Computed values

At the r2SCAN meta-GGA level, NiTh4N4 (space group P4/nmm) shows an atomic volume of 17 Å^3/atom. At the PET-MAD-S 1.6+D3(BJ) (machine-learned potential) level, GeC2N4 (space group Pn-3m) shows an atomic volume of 23 Å^3/atom. According to TPSS, TiRuV2N4 (space group P3m1) has an atomic volume of 11 Å^3/atom. At the r2SCAN meta-GGA level, YCoSn (space group P-62m) shows an atomic volume of 20 Å^3/atom. According to r2SCAN+U, TiVF6 (space group Fm-3m) has an atomic volume of 15 Å^3/atom. According to r2SCAN meta-GGA, CaTaWC (space group Amm2) has an atomic volume of 19 Å^3/atom. According to PET-OMAD-S (machine-learned potential), strontium carbodiimide (space group C2/m) has an atomic volume of 17 Å^3/atom. Experimentally, SrCN2 (R-3m) has a volume of 17.12 Å³/atom (293 K, diffraction). According to r2SCAN meta-GGA, Hf6BAs2 (space group P-62m) has an atomic volume of 18 Å^3/atom. According to r2SCAN meta-GGA, Tl6SeO12 (space group R-3) has an atomic volume of 13 Å^3/atom. According to DFT (PBEsol), BeZnSi2As4 (space group I-42m) has an atomic volume of 20 Å^3/atom. At the r2SCAN+rVV10 level, Ba4RhCuZn2 (space group P-6m2) shows an atomic volume of 36 Å^3/atom. According to vdW-DF-cx, L21 Ni2TiSn has an atomic volume of 14 Å^3/atom. Measurements on it find a volume of 14.11 Å³/atom (diffraction). According to DFT (PBEsol), In2VF6 (space group C2/m) (ferromagnetic configuration) has an atomic volume of 16 Å^3/atom. At the r2SCAN+D4 level, 1T-silicon ditelluride shows an atomic volume of 28 Å^3/atom. According to r2SCAN meta-GGA, YHf2Fe9 (space group R-3m) has an atomic volume of 14 Å^3/atom. At the r2SCAN meta-GGA level, NaZnAs (space group P-6m2) shows an atomic volume of 23 Å^3/atom. According to DFT-LDA, hexagonal Pd2Ge (space group P-62m) has an atomic volume of 14 Å^3/atom. At the r2SCAN meta-GGA level, Sc3Sb (space group Pmmn) shows an atomic volume of 22 Å^3/atom. According to r2SCAN+rVV10, Ni2Pt (space group P-3m1) has an atomic volume of 12 Å^3/atom. According to r2SCAN meta-GGA, Sr3Pd2Ge4 (space group C2/m) has an atomic volume of 25 Å^3/atom. At the r2SCAN meta-GGA level, CaAlO(BO3) (space group Cccm) shows an atomic volume of 13 Å^3/atom. Measurements on CaAlO(BO3) (Ccc2) find a volume of 12.89 Å³/atom (diffraction). According to r2SCAN meta-GGA, Mn3Ir3Co3Pb2Si (space group Imm2) has an atomic volume of 14 Å^3/atom. According to HSE06+D3, carbon bisulfide (space group P42/mnm) (pressurized to 4 GPa) has an atomic volume of 21 Å^3/atom. According to r2SCAN meta-GGA, ordered Mg0.25Zn0.75O (space group R-3m) (pressurized to 8 GPa) has an atomic volume of 9 Å^3/atom.